Simulation summary

According to r2SCAN meta-GGA, CaFe2Ga9 in P6/mmm has a C11 of 157 GPa, a C12 of 70.6 GPa, a C13 of 49.0 GPa, a C33 of 106 GPa and a C44 of 58.5 GPa.

According to r²SCAN+rVV10, hexagonal Ru(10-10) on top of SiC(110) [F-43m] (remark: this method failed a lab check: work of separation) has an interface separation energy of 3.94 J m-2.

According to r²SCAN+SOC, D019 AlLa3 has an E_f of -0.27 eV per atom.

According to HSE06 hybrid DFT, an interstitial H atom in AgAlSSe in Cc has a (+1/−1) defect level above the top of the valence band of 1.71 eV and a (+1/−1) defect level below the bottom of the conduction band of 0.98 eV.

According to r²SCAN+U, KCoF4 in Cmcm has a max. atomic-sphere spin moment ms of 3.08 Bohr magnetons and an energy of the most stable non-altermagnetic spin configuration with respect to the most stable altermagnetic one of -62 meV per magnetic atom.

According to r2SCAN meta-GGA, CrS6Sc3 in R-3 has a modulus of rigidity (G) of 45.8 GPa, a Young's modulus E of 113 GPa, a Poisson's ratio of 0.23, a mass density of 3.12 g/cm³, a bulk modulus B of 70.2 GPa and a universal anisotropy of 0.04.

At the DD-RSH-CAM level, a Mg-on-W antisite in Mg3N4W in Pmn2_1 shows a (−2/−3) defect level above the top of the valence band of 3.39 eV, a (−2/−3) defect level below the bottom of the conduction band of 2.18 eV, a (−3/−4) defect level above the top of the valence band of 4.67 eV and a (−3/−4) defect level below the bottom of the conduction band of 0.90 eV.

According to r²SCAN+U, Cu9Fe3Mg8O27Sb4 in P1 has a mass density of 5.18 g/cm³ and a signed distance to the hull of all other phases (positive above) of 31 meV per atom.

At the r2SCAN meta-GGA level, Co2CuPt3 in P4/mmm shows an unscreened free-carrier plasma energy ħω_p of 6.49 eV, a minimum Drude plasma frequency over polarization directions of 5.68 eV, a LSPR quality factor −ε′/ε″ (λ = 633 nm) of 0.40, an αs (opaque sample) of 31 %, a daylight transmission at 10 nm thickness of 17 % and a hyperbolic bandwidth of 0.00 eV.

According to r2SCAN meta-GGA, a (001) slab of LaO6SbZr in Pna2_1 has a surface energy per unit area of 1.29 J m-2.

According to r²SCAN+U, O8TiV3 in P1 has a vibrational free energy F_vib at T = 50 K of 75 meV per atom, a vibrational free energy F_vib at T = 100 K of 74 meV per atom, a vibrational free energy F_vib at T = 200 K of 68 meV per atom, a vibrational free energy F_vib at T = 298 K of 55 meV per atom, a vibrational free energy F_vib at T = 600 K of -20 meV per atom and a vibrational free energy F_vib at T = 1000 K of -173 meV per atom.

At the r2SCAN meta-GGA level, AsB3PSb in Cm (uniaxial strain ∥ [100]: -0.8%) shows a longest Sb bond length in the first coordination shell of 2.268 angstrom and a strain averaged over the two transverse directions of 0.088 %.

According to HSE06 hybrid DFT, Ba4NiO12Os2 in R-3m has a largest unsigned sphere-projected magnetic moment among nickel sites of 1.75 Bohr magnetons, a largest unsigned sphere-projected magnetic moment among osmium sites of 0.42 Bohr magnetons and a largest unsigned sphere-projected magnetic moment among oxygen sites of 0.11 Bohr magnetons.

At the r2SCAN meta-GGA level, Au4Ba3Ca2 in C2/m shows an ε″ (interband, 3 eV) of 3.4 and an ε″ (interband, 5 eV) of 5.6.

According to r²SCAN+U, Fe3H6O14RbSe2 in R-3m has a rubidium electric field gradient (Vzz) of -1.04 ×10²¹ V/m², an asymmetry parameter of the electric field gradient at Rb of 0.03, an abs(CQ) for Rb of 3.34 MHz, a highest Rb NQR frequency of 1.67 MHz, an iron electric field gradient (Vzz) of 6.11 ×10²¹ V/m² and an asymmetry parameter of the electric field gradient at Fe of 0.31.

At the TM level, AlMgRhTi in F-43m shows an atomic volume of 15.0 Å³/atom.

At the r²SCAN+rVV10 level, AlGaSTe in P3m1 shows an in-plane (ab) hole effective mass of 0.32 m_0.

According to r²SCAN+rVV10, As2La6S3Sb in C2/m has an E_f of -2.09 eV per atom.

According to r²SCAN with HSE06 band edges, Na vacancy in Na2HgO2 in I4/mmm (in the growth that favours it most) (remark: further charges may be stable) has a defect formation energy at the valence band maximum (q = +1) of 2.61 eV, a defect formation energy at the valence band maximum (q = 0) of 2.33 eV and a defect formation energy at the valence band maximum (q = -1) of 3.21 eV.

According to r2SCAN meta-GGA, CInNb2 MAX phase in P6_3/mmc has an atomic volume of 15.8 Å³/atom.

At the HSE06 hybrid DFT level, Mo2O11Se2Sr in P-1 shows an electronic dielectric constant of 3.62, a refractive index of 1.90, a linear birefringence of 0.288, a sub-gap reflectivity R of 0.097 and an electronic polarizability volume of 25.8 Å³ per formula unit.

At the PET-MAD-S 1.6 (machine-learned potential) level, Cl6KMgSb in P312 shows a C44 of 8.16 GPa, a ν (Hill average) of 0.331, a polycrystalline P-wave velocity of 3.240 km s⁻¹, a S-wave velocity of the polycrystalline material of 1.630 km s⁻¹ and a Debye temperature ΘD from the average sound velocity of 175.7 K.

According to DFT (PBEsol), Co substituting for Ni (site 1 of 4) in IrNi7Pt4 in P-3m1 (x_Co = 14.3%) has a cell parameter a of 2.645 angstrom, a unit-cell parameter c of 24.86 angstrom, a ⟨dNN⟩ (dopant site, 12-fold coordination) of 2.628 angstrom and an atomic volume change ΔΩ/Ω0 of 0.073 %.

At the SevenNet-0 (machine-learned potential) level, GaMg2O8Sc3 in R-3m shows a GH of 65.06 GPa, a Hill Young's modulus EH of 169.5 GPa, a C11 of 239.8 GPa, a C12 of 101.1 GPa, a C13 of 89.40 GPa and a C33 of 247.9 GPa.

At the r2SCAN meta-GGA level, VTa2W3 in P4/mmm (on the lattice of TiTa2W3) shows a calculated energy band gap of 0.00 eV.

According to r²SCAN+rVV10, C20H16N4O16Yb2 in P-1 has a net spin moment of 0.00 μB/atom.

At the r2SCAN meta-GGA level, Au2Cd2Cu2Pd in Pmm2 (superlattice with 1/1 periodicity) (remark: doubtful: the cells may differ in a second way, such as a distortion that only some of them made, so their differences needn't come from the stated change) shows a Cu–neighbour distance averaged over the 8 closest atoms of 2.704 angstrom and a Cd–neighbour distance averaged over the 8 closest atoms of 2.825 angstrom.

At the an estimate of Ce³⁺'s light (r²SCAN+U ΔSCF and a learned potential's force constants) level, AlB2O6Y in C2/c shows an estimated Stokes shift of the Ce³⁺ emission of 0.20 eV and an estimated PL linewidth of each Ce(III) doublet component at T = 300 K of 193 meV.

At the HSE06 hybrid DFT level, BrF2HPb in P2_1/m shows a calculated energy band gap of 4.28 eV.

According to r²SCAN+rVV10, C13H13NO2S in P2_1 has a density of states effective mass for electrons of 4.8 m_0, a Nc at 300 K of 2.6e+20 cm^-3, an energy separation between the two lowest conduction bands of 0.00 eV, a hole effective mass mh* of 9.6 m_0, a m*_DOS,h of 6.3 m_0 and an effective valence band density of states (300 K) of 4e+20 cm^-3.

At the r2SCAN meta-GGA level, Ga2Mn6Sn4Zr in P6/mmm shows a n(Zr 4d) per atom summed over filled states of 3.3, a Zr 4d-band center vs. EF (occupied states) of -1.79 eV, a n(Mn 3d) per atom summed over filled states of 5.7, a Mn 3d-band center vs. EF (occupied states) of -2.88 eV, a n(Ga 4s) per atom summed over filled states of 1.4 and a Ga 4s-band center vs. EF (occupied states) of -6.18 eV.

At the r²SCAN+rVV10 level, Ga5P3Te3 in Pmm2 (temperature: 600 K) shows a v_median of heat carriers along the axis of smallest κ of 1.4 km s⁻¹ and a τ_median of heat carriers along the axis of smallest κ of 18 ps.